compound, space group, method, remark, formation enthalpy [eV per atom], observed
Al₃ScSe₄Te₂, "C2, no. 5", rVV10, doubtful: it includes the strain energy of another functional's geometry, -0.7, -
C₁₀H₁₄B₂Cl₄N₂O₄Pd, "P-1, no. 2", r2SCAN+rVV10, -, -0.6, -
SmBiW2O9, Pnma, DFT (LDA), -, -2.6, -
half-Heusler AlLiSn, -, DFT-r2SCAN, -, -0.2, -
HfLi₃Sc₃Se₈, "R-3m, no. 166", DFT-r2SCAN, -, -1.8, -
Al₄HgO₇, "C2/c, no. 15", DFT-r2SCAN, -, -2.8, -
Ga₃SbTe₂, "P-3m1, no. 164", optB86b-vdW, -, -0.1, -
InRuGa, Cmcm, optB88-vdW, doubtful: it includes the strain energy of another functional's geometry, 0.0, -
As₂In₃P, "Imm2, no. 44", optB86b-vdW, -, -0.2, -
Rb2Ca2BiP, P4mm, r2SCAN+rVV10, -, -0.9, -
IrB, P63/mmc, DFT-r2SCAN, -, -0.2, -
4Hb-S₂Ta, -, r2SCAN+D3(BJ), -, -1.3, S2Ta (phase not stated): formation enthalpy -84.6 kcal/mol (298 K)
Al₂N₃Ti, "Cmmm, no. 65", DFT-r2SCAN, -, -1.5, -
AuSnU, "P6₃/mmc, no. 194", DFT-r2SCAN, -, -0.4, -
CoNiSn, "Cmcm, no. 63", DFT-r2SCAN, doubtful: it includes the strain energy of another functional's geometry, 0.0, -
Cu₂LaZn₂, "I4/mmm, no. 139", DFT-r2SCAN, -, -0.2, -
As₂Ge₃Sb, "C2/m, no. 12", r2SCAN+D3(BJ), -, 0.0, -
Hg2Mg4S3Se3, P3m1, DFT-HSE06, -, -1.0, -
Cl₂IRb, "R-3m, no. 166", DFT-PBEsol, -, -1.2, "Cl2IRb (Pnma): formation enthalpy -491.3 kJ/mol (powder, reaction calorimetry with aqueous silver nitrate)"
Mg3InN3, R3m, DFT-r2SCAN, -, -0.6, -
LuNi7O12, Im-3, r2SCAN+U, -, -1.3, -
FeS₆V₃, "R-3, no. 148", DFT-r2SCAN, -, -1.0, -
LaO₆SbSn, "P312, no. 149", DFT-HSE06, -, -2.2, -
AgAs₂LiTh, "P3m1, no. 156", DFT-r2SCAN, -, -1.0, -